Calculated properties

| Compound | Symmetry | Case | measured | Method | Remark | Result |
|---|---|---|---|---|---|---|
| InAl4SbAs4 | Imm2 | - | - | DFT (PBEsol) | without LO-TO splitting | highest-frequency Γ mode without LO–TO splitting 364 1/cm |
| P4/nmm CaHI(001) on Pa-3 SrN2O6(100) | - | - | - | r2SCAN+rVV10 with HSE06 band edges | - | band offset VBM(film) − VBM(substrate) 3.12 eV; band offset CBM(film) − CBM(substrate) 1.25 eV |
| amorphous Ge48Se52 | - | - | - | r2SCAN+rVV10 | a learned potential made the glass; this method failed its lab check; its conductivities tend to be low | harmonic (Allen-Feldman) thermal conductivity at 100 K 0.179 W m-1 K-1; harmonic (Allen-Feldman) thermal conductivity at 150 K 0.193 W m-1 K-1; harmonic (Allen-Feldman) thermal conductivity at 200 K 0.199 W m-1 K-1; harmonic (Allen-Feldman) thermal conductivity at 250 K 0.201 W m-1 K-1; harmonic (Allen-Feldman) thermal conductivity at 400 K 0.205 W m-1 K-1; harmonic (Allen-Feldman) thermal conductivity at 500 K 0.206 W m-1 K-1 |
| Sn3AgSr2 | No. 69 | - | - | DFT (r2SCAN) | - | Sr 4d contribution to N(EF) in states per eV per Sr atom 0.29; Ag 4d contribution to N(EF) in states per eV per Ag atom 0.022; Sn 5s contribution to N(EF) in states per eV per Sn atom 0.017; Sn 5p contribution to N(EF) in states per eV per Sn atom 0.23 |
| YNi2Ga3 | Cmcm | - | - | DFT (r2SCAN) | - | unscreened plasma frequency 3.81 eV; rms band velocity at the Fermi level 4.39 ×10⁵ m/s; λ × ρ0 16.3 ×10⁻¹⁶ Ω m²; plasma frequency along the direction where it is lowest 3.22 eV; largest principal plasma frequency 4.17 eV; ρ0λ along the best axis 13.6 ×10⁻¹⁶ Ω m² |
| vanadium disilicide | No. 139 | - | - | DFT (r2SCAN) | - | Im ε_inter at ħω = 3 eV 16; Im ε_inter at ħω = 5 eV 31 |
| Mn3Cu2Se4 | No. 33 | - | - | DFT (r2SCAN) | - | net magnetic moment μ 0.00 μ_B/atom |
| LiMn3(HSeO3)6(SeO3)2 | R-3 | - | - | r2SCAN+U | - | bulk elastic modulus 37 GPa |
| Ir6CrTa | No. 123 | - | - | PBEsol+DMFT | - | maximum long-time d-shell magnetic moment in the paramagnetic phase 1.449 Bohr magnetons; maximum equal-time d-shell moment 2.467 Bohr magnetons; effective mass enhancement 1.891 |
| SnZnAg2Te4 | No. 82 | - | - | r2SCAN+rVV10 | - | K/μ 3.04; speed of sound (longitudinal) 3.35 km s⁻¹; transverse sound velocity 1.60 km s⁻¹; Debye sound velocity vD 1.80 km s⁻¹; TD 169 K; minimum lattice thermal conductivity κ_min 0.36 W m-1 K-1 |
| Fe3VHf2 | No. 166 | - | - | DFT (r2SCAN) | - | E_f -0.20 eV per atom |
| SrPTe3 | P21/c | Sr vacancy | - | r2SCAN+rVV10 with HSE06 band edges | further charges may be stable | number of unpaired electrons per defect of charge 0 0.00; number of unpaired electrons per defect of charge -1 1; number of unpaired electrons per defect of charge -2 0.00 |
| chalcopyrite zinc germanium phosphide | No. 122 | biaxially strained by -0.5% in the (110) plane | unstrained ZnGeP2 (I-42d): highest zone-centre phonon 399 cm⁻¹ (optical phonon spectroscopy) | hybrid DFT (HSE06) | without LO-TO splitting | highest-frequency Γ mode without LO–TO splitting 406 1/cm |
| TaTiRu4Rh2 | P4/mmm | - | - | PET-OMat-S (machine-learned potential) | - | minimum optical phonon frequency ω_min at the Γ point (imaginary modes negative) 98.28 1/cm |
| C16H15NO2 | No. 2 | - | - | r2SCAN+rVV10 | - | 24 component of the elastic stiffness tensor in Voigt notation -1.5 GPa; 25 component of the elastic stiffness tensor in Voigt notation -0.1 GPa; 26 component of the elastic stiffness tensor in Voigt notation 1.7 GPa; 34 component of the elastic stiffness tensor in Voigt notation -0.5 GPa; 35 component of the elastic stiffness tensor in Voigt notation -2.6 GPa; 36 component of the elastic stiffness tensor in Voigt notation 0.4 GPa |
| AgRh3Sr2Sb4 | No. 115 | - | - | DFT (r2SCAN) | - | 5p-projected electron count per Sb site in the occupied bands 3.7; centre of gravity of the occupied Sb 5p states with respect to the Fermi energy -3.40 eV |
| C10H9Cl2HgN3 | No. 2 | - | - | r2SCAN+rVV10 | - | mean Bader charge on mercury atoms 0.94 e; mean Bader charge on carbon atoms 0.30 e; mean Bader charge on nitrogen atoms -1.32 e; mean Bader charge on hydrogen atoms 0.13 e; mean Bader charge on chlorine atoms -0.60 e |
| Sn3BrF5 | No. 14 | - | - | DFT (r2SCAN) | - | mean longitudinal optical phonon energy 29 meV |
| PbSiGe2 | No. 25 | using the SnSiGe2 cell parameters | - | DFT (PBEsol) | - | near-Fermi-level density of states (DOS, window half-width ≈ 0.2 eV) 0.099 states/eV per atom; polycrystalline shear modulus in the Voigt-Reuss-Hill approximation 30.81 GPa; VRH Young's modulus 80.33 GPa; VRH Poisson's ratio 0.304; longitudinal sound speed in the polycrystalline material 4.146 km s⁻¹; S-wave velocity of the polycrystalline material 2.201 km s⁻¹ |
| RhCoSr2Si2 | No. 115 | - | - | r2SCAN+rVV10 | - | closest Co–Si contact distance 2.31 Å; closest Rh–Si contact distance 2.31 Å; closest Sr–Si contact distance 3.20 Å |
| AlPdAu2 | No. 123 | - | - | DFT (r2SCAN) | - | closest Au–Al contact distance 2.82 Å; closest Au–Pd contact distance 2.82 Å |
| Zr3NaO6 | No. 8 | - | - | GAM | doubtful: it includes the strain energy of another functional's geometry | E_f -2.57 eV per atom |
| MnRh2O4 | Fd-3m | wavelength: 193 | - | HSE06 with independent particles | - | absorption coefficient α at λ = 193 nm from the HSE06 band structure 42.96 per μm; ion-clamped IPA dielectric constant computed on HSE06 bands 5.46 |
| amorphous As27Ge12Sb5Se56 | - | - | - | a learned potential | - | density (d) 4.266 g/cm3; total atom concentration 32.414 atoms/nm³; mean coordination number ⟨r⟩ 2.580 |